{"compound": "AlB2-type VB2", "space_group": "P6/mmm", "measured": "Sommerfeld coefficient = 3.99 mJ/(mol K²) (from the heat capacity, on a strongly textured, nearly single-crystalline sample)", "method": "r2SCAN with the coupling to phonons", "Sommerfeld coefficient γ in r2SCAN, with any correction for spin-orbit coupling [mJ/(mol K²)]": 3.79}
{"compound": "Sm2MnGa6", "space_group": "Fm-3m", "method": "r2SCAN meta-GGA", "energy above hull [meV/atom]": 0.0, "states at Fermi level [per eV per atom]": 0.25, "unenhanced Sommerfeld coefficient [mJ/(mol K²)]": 5.22, "density [g/cm³]": 7.53, "net moment without 4f moments [μB per formula unit]": 2.66}
{"compound": "WRu3", "space_group": "I4/mmm", "method": "r2SCAN meta-GGA", "energy above hull [meV/atom]": 80, "cohesive energy [eV/atom]": 6.69, "states at Fermi level [per eV per atom]": 0.80, "unenhanced Sommerfeld coefficient [mJ/(mol K²)]": 7.52, "density [g/cm³]": 14.33, "formation energy with spin-orbit coupling [eV/atom]": 0.034}
{"compound": "CaFe₂In₃", "space_group": "Cmcm", "method": "r2SCAN meta-GGA", "energy above hull [meV/atom]": 264, "cohesive energy [eV/atom]": 3.13, "states at Fermi level [per eV per atom]": 0.42, "unenhanced Sommerfeld coefficient [mJ/(mol K²)]": 5.88, "density [g/cm³]": 6.32}